Task: estimate the LDA result for tetragonal Cd2Se3Zn (I-4m2).
Answer: volume 25 Å³/atom

Q: What does r2SCAN give for rhombohedral Lu2Ru3Zn3 (R-3m)?
A: The volume is 16 Å³/atom.

Q: What does r2SCAN give for CsRhF4 (C2/c)?
A: The computed band gap is 1.0 eV.

Task: estimate the PET-OMat-S (machine-learned potential) result for cubic CdSn3Te4 (Pm-3m).
Answer: Poisson's ratio (Hill average) 0.275, longitudinal speed of sound in a polycrystal 3.255 km/s, transverse speed of sound in a polycrystal 1.813 km/s and elastic Debye temperature 189.7 K

Q: What does PBE give for cubic W (Pm-3n) (nonmagnetic calculation)?
A: The volume is 16 Å³/atom.
In experiments on W (Pm-3n), the volume is 16.42 Å³/atom (diffraction).

Q: What does r2SCAN give for tetragonal AcMo2O8Rb (I-4)?
A: The net magnetic moment is 0.0 μB/atom.

Task: estimate the r2SCAN result for alpha-Ti (P63/mmc) (-0.8% biaxial strain in the (0001) plane).
Answer: lowest optical phonon at the zone centre (negative if imaginary) 145.8 cm⁻¹, resistivity from phonons at 300 K (in the basal plane) 44.57 μΩ cm, resistivity from phonons at 300 K (along c) 42.27 μΩ cm, electron-phonon coupling constant λ 0.522 and electrons' mean free path at 300 K 3.087 nm
Experimentally, unstrained Ti (hcp, P63/mmc) has an electron–phonon coupling constant of 0.38. Experimentally, unstrained Ti (hexagonal, P63/mmc) has a resistivity of 48 μΩ cm (single crystal, along c, 298 K). Experimentally, unstrained Ti (α, hexagonal close-packed, P63/mmc) has a resistivity of 45.35 μΩ cm (single crystal, in the basal plane, 298 K).

Q: What does PET-OMAD-S (machine-learned potential) give for cubic K7NaS4 (P-43m)?
A: The bulk modulus is 21 GPa.